DFT results

Formula  Symmetry  System  measured  Theory  Remark  Result
ZrAgHoS<sub>4</sub>  Imma  -  -  r²SCAN  -  formation energy per atom -1.68 eV/atom
wurtzite cadmium(II) telluride  P6<sub>3</sub>mc  -  CdTe (P63mc): band gap 1.47 eV (film, UV-Vis absorption)  r²SCAN  -  calculated min. direct gap 1.21 eV; calculated E<sub>g</sub> (with SOC) 0.95 eV
InCaSeS  R3m  -  -  HSE12s  -  lowest zone-center optical phonon frequency (negative if imaginary) 69.81 1/cm
RhZnCu4  F-43m  on the lattice of RhAuCu4  -  HISS  -  calculated electronic band gap 0.00 eV
V3S  I-42m  S 2p core level, reference: 2H-TaS2, in space group 194  -  r²SCAN  -  BE relative to E<sub>F</sub> 163.81 eV; shift in binding energy 3.00 eV; initial-state core-level shift 2.78 eV; final-state contribution to the CLS 0.22 eV
ZnBeSeTe  R3m  -  -  GGA-PBEsol  -  lowest zone-center optical phonon frequency (negative if imaginary) 60.66 1/cm
C26H34N4O6S2  P-1  -  -  r²SCAN+rVV10 shifted to the HSE06 gap  -  static refractive index n(0) 1.75; ε<sub>∞</sub> 3.06; refractive index at a wavelength of 589 nm 1.80; Δn (long-wavelength limit) 0.402; double refraction for 589 nm light 0.466; reciprocal dispersive power 21
silicon lanthanum aluminum titanium oxide glass (La/(Si+La+Al+Ti) = 0.18, Al/(Si+La+Al+Ti) = 0.12, Ti/(Si+La+Al+Ti) = 0.1)  -  -  -  r²SCAN with HSE06's shift  a learned potential made the glass  calculated Tauc bandgap E<sub>g</sub> 4.236 eV; refractive index (633 nm) 1.686
VRb<sub>3</sub>Br<sub>6</sub>  P2<sub>1</sub>/c  -  -  r²SCAN+U+rVV10  -  minimum V–Br interatomic distance 2.55 Å; minimum Rb–Br interatomic distance 3.26 Å
WMg<sub>3</sub>O<sub>6</sub>(12-32)  R-3  -  -  r²SCAN  -  surface energy σ 1.17 J m⁻²
Ga<sub>4</sub>O<sub>9</sub>B<sub>2</sub>  C2/m  -  -  r²SCAN shifted to the HSE06 gap  -  n (λ = 589 nm, E at 14° to a) 1.66; n at 589 nm along the indicatrix axis 58° from the crystallographic c axis 1.68; real part of the refractive index for E ∥ b at 589 nm 1.72
CuAsBr  R-3m  -  -  HSE  -  calculated electronic band gap 0.06 eV
tetravanadium heptoxide  P-1  -  -  r²SCAN+D3  -  total magnetic moment per atom 0.55 Bohr magnetons per atom
Zn<sub>2</sub>Au<sub>2</sub>LaMg(11-20)  P-3m1  6.7 Å thick film  -  AM05  -  electronic DOS in a window of about ±0.2 eV centered on the Fermi energy 0.687 states/eV per atom
SnIn<sub>3</sub>Rh<sub>3</sub>  R-3m  -  -  r²SCAN  -  Rh 4d PDOS at E<sub>F</sub> (states/eV/Rh atom) 0.56; In 5s PDOS at E<sub>F</sub> (states/eV/In atom) 0.037; In 5p PDOS at E<sub>F</sub> (states/eV/In atom) 0.26; Sn 5s PDOS at E<sub>F</sub> (states/eV/Sn atom) 0.059; Sn 5p PDOS at E<sub>F</sub> (states/eV/Sn atom) 0.34
Ga<sub>2</sub>SrSiO<sub>6</sub>  C2/c  electrons as charge carriers  -  r²SCAN+SOC  -  900 K Seebeck coefficient when doped to 1e+18 carriers per cubic centimeter -531 μV/K; 900 K Seebeck coefficient when doped to 1e+19 carriers per cubic centimeter -334 μV/K; 900 K Seebeck coefficient when doped to 1e+20 carriers per cubic centimeter -153 μV/K
FeMn<sub>3</sub>Zr<sub>2</sub>  C2  -  -  r²SCAN  -  elastic constant C<sub>44</sub> 51.6 GPa; elastic constant C<sub>55</sub> 70.3 GPa; elastic constant C<sub>66</sub> 60.5 GPa; elastic constant C<sub>15</sub> -5.4 GPa; elastic constant C<sub>25</sub> 4.8 GPa; elastic constant C<sub>35</sub> -8.8 GPa
SnYOS<sub>2</sub>  P4/nmm  -  -  r²SCAN+rVV10  metallic, and in good metals electrons carry most of the heat  bulk modulus divided by modulus of rigidity 1.93; P-wave velocity V<sub>P</sub> 4.74 km/s; shear wave velocity 2.62 km/s; average elastic wave velocity v<sub>m</sub> 2.92 km/s; Debye temperature T<sub>D</sub> 321 K; lower limit of lattice thermal conductivity 0.75 W m-1 K-1
P4O6Se  P21/c  (10-2) surface  -  r²SCAN+rVV10  -  surface energy σ 0.15 J m⁻²
AuFe<sub>4</sub>Nb  F-43m  -  -  r²SCAN  -  shortest Fe–Fe distance 2.41 Å; minimum Fe–Au interatomic distance 2.85 Å; minimum Nb–Fe interatomic distance 2.85 Å
Sr<sub>2</sub>Sc<sub>2</sub>B<sub>4</sub>O<sub>11</sub>  P-1  p-type conduction  -  r²SCAN+SOC  -  600 K Seebeck coefficient when doped to 1e+18 carriers per cubic centimeter 751 μV/K; 600 K Seebeck coefficient when doped to 1e+19 carriers per cubic centimeter 553 μV/K; 600 K Seebeck coefficient when doped to 1e+20 carriers per cubic centimeter 355 μV/K; 600 K Seebeck coefficient when doped to 1e+21 carriers per cubic centimeter 160 μV/K
InCeSrCl<sub>6</sub>  P-31c  -  -  HSE  -  calculated electronic band gap 4.45 eV
CuZr<sub>2</sub>Ge<sub>2</sub>  C2/m  -  -  r²SCAN  -  Zr 4d PDOS at E<sub>F</sub> (states/eV/Zr atom) 0.79; Cu 3d PDOS at E<sub>F</sub> (states/eV/Cu atom) 0.13; Ge 4s PDOS at E<sub>F</sub> (states/eV/Ge atom) 0.012; Ge 4p PDOS at E<sub>F</sub> (states/eV/Ge atom) 0.15
Bi<sub>5</sub>RbTe<sub>8</sub>  C2/m  Bi vacancy defect, on the 4i (0.2, 0, 0.85) site  -  r²SCAN+rVV10 with HSE06 band edges  further charges may be stable  no-phonon line energy for hole trapping by the defect in charge state 0 0.76 eV; lattice relaxation energy for hole capture by the 0 charge state 0.68 eV; average vibrational quantum for hole capture by a center of charge 0 5 meV; Huang–Rhys factor (lower bound) for hole capture in the 0 charge state 129.2; classical activation energy for non-radiative capture of a hole by the defect with charge 0 0.00 eV
MnNbP<sub>2</sub>  Pnma  -  -  r²SCAN  -  V<sub>zz</sub>(Nb) -2.78 ×10²¹ V/m²; EFG asymmetry (Nb) 1; modulus of the niobium nuclear quadrupole coupling e²Qq/h 21.5 MHz; highest nuclear quadrupole resonance frequency of niobium 3.28 MHz; V<sub>zz</sub>(Mn) -1.60 ×10²¹ V/m²; EFG asymmetry (Mn) 0.28
CuNb  P4/mmm  -  -  DFT-LDA  -  volume 14.3 Å³/atom
GaInPSb  R3m  under uniaxial strain of +3% in the [11-20] direction, other dimensions fixed  -  r²SCAN  -  calculated electronic band gap 0.00 eV
AuYS<sub>2</sub>  P2/m  -  -  r²SCAN  -  formation energy per atom -1.44 eV/atom
rock-salt stannous telluride  Fm-3m  -  a = 6.304 Å (NaCl structure)  r²SCAN  -  a-axis length 6.378 Å
NiMgSrF<sub>6</sub>  P-31c  -  -  HSE  -  calculated electronic band gap 6.64 eV
amorphous Ge23Si5Te62Se10  -  -  -  r²SCAN+rVV10  a learned potential made the glass  density ρ 5.12 g/cm³
amorphous Al1O0.6N0.6 on monolayer MoTe2  -  -  -  r²SCAN with hybrid band edges  a learned potential made the glass; this method failed its lab check  E<sub>c</sub>(Al<sub>1</sub>O<sub>0.6</sub>N<sub>0.6</sub>) - E<sub>c</sub>(MoTe<sub>2</sub>) 1.166 eV; E<sub>v</sub>(MoTe<sub>2</sub>) - E<sub>v</sub>(Al<sub>1</sub>O<sub>0.6</sub>N<sub>0.6</sub>) 2.157 eV